First-principles data

[AM05] A15 V3Sn: volume = 14.7 Å³ per atom; vs experimental value: volume = 15.35 Å³/atom (diffraction)
[r2SCAN] rhombohedral BaSnO3 [No. 167]: volume = 14.1 Å³ per atom; vs experimental value: BaSnO3 (Pm-3m): volume = 13.87 Å³/atom (diffraction)
[r2SCAN] tetragonal CuGaSiSe4 [No. 82]: volume = 23.3 Å³ per atom
[r2SCAN] monoclinic ZrO2 [No. 11]: volume = 11.8 Å³ per atom; vs experimental value: ZrO2 (P21/c): volume = 11.74 Å³/atom (diffraction)
[r2SCAN] orthorhombic BaBi2F11 [No. 72]: volume = 18.6 Å³ per atom
[r2SCAN] orthorhombic NbCoRhIr [No. 47]: volume = 14.0 Å³ per atom
[r2SCAN+U+rVV10] triclinic BiMg3Cr8F48 [No. 1]: volume = 12.3 Å³ per atom
[r2SCAN+rVV10] tetragonal Mn6GaGe [No. 123]: volume = 13.1 Å³ per atom